r2SCAN+rVV10 gives ThReI (R-3m) a 6d-projected local density of states at the Fermi level per eV per thorium atom of 0.60, a 5f-projected local density of states at the Fermi level per eV per thorium atom of 0.18, a 5d-projected local density of states at the Fermi level per eV per rhenium atom of 0.50 and a 5p-projected local density of states at the Fermi level per eV per iodine atom of 0.064.
r²SCAN predicts that Ca2ZrSiO6 (P4/mmm) (1 + 1 superlattice) has a calculated bandgap of 4.13 eV.
r²SCAN gives Ni4ZnGa3 (P4/mmm) a calculated bandgap of 0.00 eV.
HSE06 predicts that the point defect N_Te in Cu2HfTe2S (C2/m) (site 4i at 0.07 0 0.79) has a (0/-1) charge transition level above the VBM of 0.02 eV and a (0/-1) charge transition level below the CBM of 0.38 eV.
r2SCAN+rVV10 gives Sr5Sn2P6 (Pbam) a principal EFG component Vzz at the Sn site of -5.83 ×10²¹ V/m² and a Sn-site field-gradient asymmetry parameter of 0.57.
r²SCAN predicts that Fe4Pd5 (I4/mmm) has a calculated bandgap of 0.00 eV.
r²SCAN gives glassy GeTeSe (atomic ratio Ge:Te:Se = 48:20:32) (remark: a learned potential made the glass) a dielectric constant κ (static) of 24.279.
r2SCAN shifted to the HSE06 gap predicts that CuCd2V2O8 (P-1) has a refractive index (589 nm, 44° from c) of 2.01, a refractive index for 589 nm light polarised at an angle of 26° to the b-axis of 2.10 and a refractive index n at 14° from [100] (λ = 589 nm) of 2.18.
r²SCAN gives Sr6InRu2O12 (C2/m) a fractional change in magnetic moment per fractional change in volume of 0.08 and a bulk modulus of elasticity of 123 GPa.
r2SCAN + spin-orbit coupling gives CaMgTi2O6 (C2/c) a r2SCAN+SOC band gap of 4.17 eV.
r2SCAN+rVV10 gives the face-centered cubic Pd(111)/monoclinic CoGe(100) interface a work of separation of 3.66 J/m^2, a shortest distance across the interface of 2.39 Å and a work function of the film minus that of the substrate of 0.543 eV.
r²SCAN predicts that LaMg4Ag2 (Cmmm) has an energy width ΔE of the hyperbolic window of 0.00 eV and an average interband ε₂ between 800 and 2500 nm of 34.
r²SCAN predicts that BaCu(SeO4)2 (P-1) (remark: without LO-TO splitting) has a highest optical phonon frequency at Γ of 887 cm⁻¹.
r²SCAN gives Ca3Al2Ge2 (Immm) a worst-axis ρ0λ of 300 ×10⁻¹⁶ Ω m².
GGA-PBEsol predicts that Ba2Ca2Mg3Cd (Fmmm) (1 + 1 superlattice) has a N(E) within ~0.4 eV of EF of 0.849 states/eV per atom.
r²SCAN gives the (001) surface of YPdZn (Pnma) (ending in Y over Pd) a workfunction of 3.04 eV.
r²SCAN gives CuAg5Ga4 (C2/m) an unscreened Drude plasma energy of 5.83 eV, a minimum unscreened plasma energy over polarizations of 4.50 eV, a lowest bulk plasmon energy of 11.25 eV, a negative of the ratio of the real to the imaginary part of the permittivity at 633 nm of 0.95, a solar absorptivity of the opaque material of 22 % and a visible light transmittance of a 10 nm film of 18 %.
r2SCAN+rVV10 with HSE06 band edges gives the hexagonal MgTe(10-10)/fluorite-type RaF2(111) interface a valence band offset (film relative to the substrate) of 3.57 eV and a conduction band offset (film relative to the substrate) of -1.12 eV.
r²SCAN predicts that La6Pb2C (Fm-3m) has a net magnetization of 0.00 μB/atom.
Eliashberg theory (on r2SCAN's linear response, with PBEsol's spin-orbit correction) gives ScPtSi (Pnma) a λ⟨ω²⟩ (r2SCAN, with any SOC correction) of 182 meV² and a logarithmic average phonon frequency ω_log in r2SCAN, including any spin-orbit correction of 16.4 meV.
Measurements on SiS2 (Ibam) find a formation enthalpy of -250 kJ/mol (298 K, thermochemical tables). r²SCAN predicts that tetragonal SiS2 has a formation energy of -0.74 eV atom⁻¹.
r²SCAN gives Pd4AgZn3 (Pmmm) a single-crystal elastic constant C11 of 165 GPa, a single-crystal elastic constant C12 of 141 GPa, a single-crystal elastic constant C13 of 146 GPa, a single-crystal elastic constant C22 of 221 GPa, a single-crystal elastic constant C23 of 98.5 GPa and a single-crystal elastic constant C33 of 222 GPa.
r²SCAN gives Cd3PtO2(BO3)2 (C2/m) an energy above hull (E_hull) of 0.0 meV per atom, a cohesive energy of 4.80 eV atom⁻¹, a ρ of 6.95 g cm⁻³ and a formation enthalpy with spin-orbit coupling of -1.666 eV atom⁻¹.
r²SCAN gives the (011) surface plane of B19 WIr (Pmma) a γ_surf of 3.08 J/m^2.
r²SCAN predicts that Li2LaPuO2Se2 (P4mm) has an energy above hull (E_hull) of 12 meV per atom, a cohesive energy of 5.19 eV atom⁻¹, a ρ of 6.59 g cm⁻³ and a formation enthalpy with spin-orbit coupling of -2.551 eV atom⁻¹.
r2SCAN+rVV10 predicts that amorphous Sb27Ga17Te50Se6 (remark: a learned potential made the glass; its conductivities tend to be high) has an amorphous limit of thermal conductivity (Cahill–Pohl) at 300 K of 0.25 W/mK, a high-temperature amorphous limit of thermal conductivity (Cahill–Pohl) of 0.25 W/mK, a longitudinal sound velocity of 2.31 km/s and a transverse sound speed cT of 1.22 km/s.
r²SCAN predicts that a neutral Cu vacancy in CsCu4Se3 (P4/mmm) (32-atom cell, from the pure elements) has a defect formation enthalpy ΔHf of 0.20 eV.
r²SCAN predicts that Zr2V3Ir (P63/mmc) has a formation energy of -0.45 eV atom⁻¹.
MACE-MPA-0 (machine-learned potential) predicts that Ag12Al5In (P-62m) has a lowest optical phonon frequency at Γ (imaginary shown as negative) of 52.39 cm⁻¹.
As measured, BiSCl (Pnma) has a formation enthalpy of -208 kJ/mol (at 298 K, from decomposition pressures). r2SCAN+rVV10 predicts that BiSCl (Pnma) has a formation energy of -0.82 eV atom⁻¹.
As measured, CdZn3Se4 (alloy, F-43m) has a band gap of 2.46 eV (film, 15 K, photoluminescence). EV93 gives CdZn3Se4 (I-42m) a calculated minimum vertical band gap of 1.788 eV.
r2SCAN+U+rVV10 shifted to the HSE06 gap predicts that Ca5MnBr12 (C2/m) has a refractive index along c* at a wavelength of 589 nm of 1.81, a refractive index n along [100] at λ = 589 nm of 1.84 and a n (E ∥ b, λ = 589 nm) of 1.84.